First-principles data

When AlZn₃ (Pm-3m, cubic) is calculated with G0W0@r2SCAN, the τe at 2 eV (G₀W₀) is 15.0 fs, the inelastic mean free path (IMFP) of 2 eV electrons from G₀W₀ is 24.4 nm, the inelastic mean free path (IMFP) of 5 eV electrons from G₀W₀ is 5.1 nm, the G0W0 quasiparticle lifetime of holes 2 eV below the Fermi level is 12.2 fs and the G0W0 hole inelastic mean free path at 2 eV is 16.8 nm. We ran HSE06 on Ag₃MnP₂O₈ (P-1, triclinic) and found that its ε_inf is 3.86, its index of refraction (n) is 1.97, its birefringence δ is 0.113, its R (below Eg) is 0.106 and its electronic polarizability is 19.9 Å³ per formula unit. When CaMo₃B₄O₁₂ (C2, monoclinic) is calculated with r2SCAN+U, the elastic stiffness constant C44 is 29.6 GPa, the elastic stiffness constant C55 is 61.7 GPa, the elastic stiffness constant C66 is 105 GPa, the elastic stiffness constant C15 is -13.3 GPa, the elastic stiffness constant C25 is -7.0 GPa and the elastic stiffness constant C35 is -51.5 GPa. We ran r²SCAN on CdHg₃Ta₁₈Ti₂ (P4mm, tetragonal) and found that its K0 is 159 GPa. When CaN2F2 (C2/m) is calculated with r2SCAN+rVV10, the calculated direct band gap deformation potential ∂Eg,dir/∂ln V is 0.05 eV and the inverse volume compressibility is 11.9 GPa. We ran r2SCAN+rVV10 on CsDyCdSe3 (Cmcm) (remark: 4f levels left out) and found that its energy above hull (E_hull) is 0.0 meV/atom and its crystal density is 5.77 g/cm3. When CsDyCdSe3 (Cmcm) is measured, the density is 5.755 g/cm³ (orthorhombic, 153 K, X-ray density). We ran PET-OMat-S (machine-learned potential) on Sn4Ge2SeTe5 (P3m1) and found that its lowest optical-branch frequency at the BZ center (negative for an imaginary mode) is 21.63 cm^-1. When Mn₄Zn₃YO₁₂ (Im-3, cubic) is calculated with r2SCAN+U, the calculated energy gap is 0.00 eV. When an antimony interstitial in SmLi₃Sb₂ (P-3m1, trigonal) is calculated with HSE06 (remark: further charges may be stable; 4f levels left out), the acceptor ionization energy (-/0) is 0.00 eV and the transition level ε(-/0) measured down from the CBM is 0.07 eV. We ran GW (G0W0@r2SCAN) on PdSe₂ (P2₁/c, monoclinic) and found that its calculated energy gap is 0.93 eV. In experiments on PdSe2 (layered pentagonal, Pbca), the band gap is 0.49 eV (300 K, photoconductor spectral response). When a defect pair of fluorine substituting for oxygen and an oxygen vacancy in rutile (TiO₂) is calculated with r²SCAN (remark: sensitive to the host's soft mode; F_O–v_O(+3) may not be converged), the binding energy of the complex (isolated defects minus complex) for F_{O}⁺ + V_{O}²⁺ ⇌ (F_{O}-V_{O})³⁺ is -0.02 eV. We ran HSE06 on Ni₂LaAs₂ (I4/mmm, tetragonal) and found that its lowest optical-branch frequency at the BZ center (negative for an imaginary mode) is 46.38 cm^-1. We ran r²SCAN on Ru₂CaB₂ (C2/c, monoclinic) and found that its volume-normalised absorption cross-section of a small spherical particle in water over 400–700 nm is 15 μm²/μm³ and its volume-normalised absorption cross-section of a small spherical particle in water over 700–1350 nm is 6.6 μm²/μm³. When Be₁₀Cd₈Mg₂Se₁₅S₅ (Pc, monoclinic) is calculated with r2SCAN+rVV10, the crystal density is 4.70 g/cm3, the decomposition energy (negative if stable) is 55 meV/atom and the cohesive energy (E_coh) is 3.65 eV atom⁻¹. We ran r²SCAN on CdZnSn (P63mc) and found that its electronic density of states near the Fermi level (within about 0.2 eV) is 0.370 states/eV per atom, its directionally averaged bare plasma frequency is 6.847 eV, its intraband plasma frequency ωp (E ∥ ab) is 6.967 eV, its unscreened plasma frequency along c is 6.600 eV, its product of resistivity and electron mean free path, averaged over directions is 11.67 10⁻¹⁶ Ω m² and its in-plane ρλ product is 11.45 10⁻¹⁶ Ω m². We ran r2SCAN+rVV10 on NaFrTe (P4/nmm, tetragonal) and found that its energy above hull (E_hull) is 0.0 meV/atom, its crystal density is 5.09 g/cm3 and its formation energy per atom including spin-orbit coupling is -1.199 eV atom⁻¹. When Cr₂CoTe₄ (C2/m, monoclinic) is calculated with r²SCAN, the average Bader volume of Co is 13.0 Å^3, the average Bader volume of Cr is 12.2 Å^3 and the average Bader volume of Te is 31.2 Å^3. We ran r²SCAN on orthorhombic TaLaO₄ (uniaxial strain ε = +1% along [010]) and found that its distance from lanthanum to the furthest atom in its first coordination sphere is 2.972 Å and its mean lateral strain ε_lat is -0.191 %. When a tin vacancy in SnAg₂Te₂Se (Cmc2₁, orthorhombic) (at the allowed chemical potentials that minimize its formation energy) is calculated with r2SCAN+rVV10 with HSE06 band edges, the defect formation energy E^f for a mid-gap Fermi level is 0.96 eV. When Ag₃KBr₆ (Cmmm, orthorhombic) is calculated with r2SCAN+rVV10, the reflectivity (450 nm) is 8 %, the reflectivity (550 nm) is 13 %, the reflectivity (633 nm) is 22 % and the reflectivity (650 nm) is 23 %. When a CaF₂(111)/Nd₂O₃(0001) heterostructure is calculated with r2SCAN+rVV10 with HSE06 band edges (remark: 4f levels left out), the ΔEv (CaF₂ relative to Nd₂O₃) is -2.56 eV and the ΔEc (CaF₂ relative to Nd₂O₃) is 1.66 eV. When the (001) surface of Sr2FeO3 (Immm) (12.4 Å film) is calculated with r2SCAN+rVV10, the surface energy γ is 0.87 J/m2. When n-type conduction in Mg₂SeS (I-42d, tetragonal) is calculated with r2SCAN+SOC, the absolute Seebeck coefficient S(T = 600 K) at doping level N = 1e+18 cm⁻³ is -406 μV/K, the absolute Seebeck coefficient S(T = 600 K) at doping level N = 1e+19 cm⁻³ is -216 μV/K and the absolute Seebeck coefficient S(T = 600 K) at doping level N = 1e+20 cm⁻³ is -92 μV/K. We ran r²SCAN on Ag₂BO₂F (Cmcm, orthorhombic) (remark: has imaginary modes) and found that its highest longitudinal-optic (LO) polar mode frequency is 1536 cm^-1. We ran r²SCAN on KCr5Se8 (C2/m) and found that its shortest Cr–Se distance is 2.49 Å and its shortest K–Se distance is 3.47 Å. We ran PBEsol on SrCaNi2H6 (Fm-3m) and found that its V/N is 9.0 A^3/atom. We ran r2SCAN+rVV10 on the (010) surface of Ba3SiS5 (Pnma) (ending in Ba over S, from the bulk band edges) and found that its surface electron affinity is 0.22 eV. When Se substituting for O (site 8 of 8) in SiO2 (P1) (1 in 40) is calculated with LDA (remark: doubtful: it includes the strain energy of another functional's geometry), the ΔE_sub is 4.74 eV. When WFeRhPt (I-4m2) is calculated with r²SCAN, the EFG asymmetry parameter η at the W site is 0.00, the electric field gradient Vzz at Fe is 3.50 ×10²¹ V/m², the EFG asymmetry parameter η at the Fe site is 0.00, the electric field gradient Vzz at Rh is -1.16 ×10²¹ V/m² and the EFG asymmetry parameter η at the Rh site is 0.00. When a (010)-oriented surface of Nb₈SrO₁₄ (Pbam, orthorhombic) (top layer a half layer of O, then O) is calculated with r²SCAN, the WF is 5.35 eV. When K₅PPo (P4/mmm, tetragonal) is calculated with r2SCAN shifted to the HSE06 gap+SOC, the long-wavelength index of refraction is 2.32, the ε_inf is 5.39, the refractive index n (λ = 589 nm) is 2.65, the long-wavelength birefringence is 0.033, the birefringence at 589 nm is 0.106 and the direct absorption onset at α = 1 μm⁻¹ is 0.98 eV. When Ga on Ti's site in BaTiF6 (R-3m) is calculated with r2SCAN with HSE06 band edges (remark: further charges may be stable), the acceptor ionization energy (-/0) is 2.62 eV and the transition level ε(-/0) measured down from the CBM is 4.10 eV.